{"compound": "In₂GaAlSe₆", "space_group": "Pm", "method": "r2SCAN+rVV10", "volume [Å³/atom]": 25}
{"compound": "LiBH₄ (lithium tetrahydroborate)", "space_group": "P4₂/mnm", "method": "rev-vdW-DF2", "volume [Å³/atom]": 8}
{"compound": "RbAg₃Br₄", "space_group": "I4̄2m", "method": "DFT-r2SCAN", "volume [Å³/atom]": 30}
{"compound": "LaFePtGe₂", "space_group": "I4̄m2", "method": "MACE-MPA-0 (machine-learned potential)", "volume [Å³/atom]": 19}
{"compound": "ordered CdS₀.₅Se₀.₅", "space_group": "P4̄m2", "system": "[001] axis strained uniaxially by +2%", "method": "rev-vdW-DF2", "volume [Å³/atom]": 28}
{"compound": "B2 ScAl", "method": "DFT-PBEsol", "volume [Å³/atom]": 19}
{"compound": "RhSn", "space_group": "P6̄2m", "method": "DFT-r2SCAN", "volume [Å³/atom]": 19, "lab value": "RhSn (P213): volume = 16.92 Å³/atom (diffraction)"}
{"compound": "ordered Mg₂.₅Cd₀.₅Bi₂", "space_group": "R3m", "method": "DFT-r2SCAN", "volume [Å³/atom]": 29}
{"compound": "HfW3Al2C2", "space_group": "P3m1", "method": "DFT-r2SCAN", "volume [Å³/atom]": 14}
{"compound": "MgZnGa₄N₄", "space_group": "P3̄m1", "method": "DFT-HSE06", "volume [Å³/atom]": 12}
{"compound": "LiS₄Cl", "space_group": "C2", "method": "r2SCAN+rVV10", "volume [Å³/atom]": 27}
{"compound": "GdMg₉", "space_group": "R3̄m", "method": "DFT-PBE", "volume [Å³/atom]": 24}